Computed values

## Li4MgCd3 [P-4m2]
r²SCAN results
energy above hull: 2 meV/atom
cohesive energy: 1.62 eV/atom
states at Fermi level: 0.34 per eV per atom
unenhanced Sommerfeld coefficient: 6.48 mJ/(mol K²)
density: 4.28 g/cm³

## Ba3SrAu [Pm-3m]
r²SCAN results
energy above hull: 24 meV/atom
cohesive energy: 2.60 eV/atom
states at Fermi level: 0.68 per eV per atom
unenhanced Sommerfeld coefficient: 8.00 mJ/(mol K²)
density: 4.17 g/cm³
formation energy with spin-orbit coupling: -0.333 eV/atom

## Sr3Ir4Sn4 [I-43m]
r²SCAN results
vibrational entropy (50 K): 68 J/(mol K)
vibrational entropy (100 K): 185 J/(mol K)
vibrational entropy (200 K): 349 J/(mol K)
vibrational entropy (298 K): 453 J/(mol K)
vibrational entropy (600 K): 641 J/(mol K)
vibrational entropy (1000 K): 781 J/(mol K)

## CrNb2Te6 [P-1]
r²SCAN+rVV10 results
energy above hull: 49 meV/atom
cohesive energy: 4.04 eV/atom
states at Fermi level: 0.37 per eV per atom
unenhanced Sommerfeld coefficient: 7.74 mJ/(mol K²)
density: 6.71 g/cm³
formation energy with spin-orbit coupling: -0.447 eV/atom

## B8 AlAs
r²SCAN results
specific heat at 300 K: 0.469 J/(g K)
electrons part of heat capacity: 0.2 J/(mol K)

## Sc8C3OSe4 [R-3m]
r²SCAN results
energy above hull: 35 meV/atom
cohesive energy: 5.91 eV/atom
states at Fermi level: 0.29 per eV per atom
unenhanced Sommerfeld coefficient: 11.0 mJ/(mol K²)
density: 4.71 g/cm³

## FeIr3 [P4/mmm], +2.4% biaxial strain parallel to (110)
PBEsol+DMFT results
electronic heat capacity coefficient γ: 17.236 mJ/(mol K²)

## Fe6NiIr [P4/mmm]
r²SCAN results
energy above hull: 22 meV/atom
cohesive energy: 5.07 eV/atom
states at Fermi level: 0.41 per eV per atom
unenhanced Sommerfeld coefficient: 7.68 mJ/(mol K²)
density: 10 g/cm³
formation energy with spin-orbit coupling: -0.095 eV/atom

## HfRu3Al2 [P4/mmm]
r²SCAN results
energy above hull: 28 meV/atom
cohesive energy: 6.15 eV/atom
states at Fermi level: 0.64 per eV per atom
unenhanced Sommerfeld coefficient: 9.00 mJ/(mol K²)
density: 10.21 g/cm³
formation energy with spin-orbit coupling: -0.749 eV/atom

## CrF2 [P21/c]
r²SCAN+U results
isochoric heat capacity (50 K): 13.5 J/(mol K)
isochoric heat capacity (100 K): 32.7 J/(mol K)
isochoric heat capacity (200 K): 54.3 J/(mol K)
isochoric heat capacity (298 K): 63.6 J/(mol K)
isochoric heat capacity (600 K): 71.7 J/(mol K)
isochoric heat capacity (1000 K): 73.5 J/(mol K)
observed: heat capacity = 64.77 J/(mol K) (298.15 K, low-temperature calorimetry)

## SrRhZn3 [C2/m]
r²SCAN results
energy above hull: 7 meV/atom
cohesive energy: 2.70 eV/atom
states at Fermi level: 0.42 per eV per atom
unenhanced Sommerfeld coefficient: 5.00 mJ/(mol K²)
density: 6.26 g/cm³

## SrIr4Zn8 [I4/mmm]
r²SCAN results
energy above hull: 15 meV/atom
cohesive energy: 3.56 eV/atom
states at Fermi level: 0.35 per eV per atom
unenhanced Sommerfeld coefficient: 10.7 mJ/(mol K²)
density: 11.06 g/cm³
formation energy with spin-orbit coupling: -0.315 eV/atom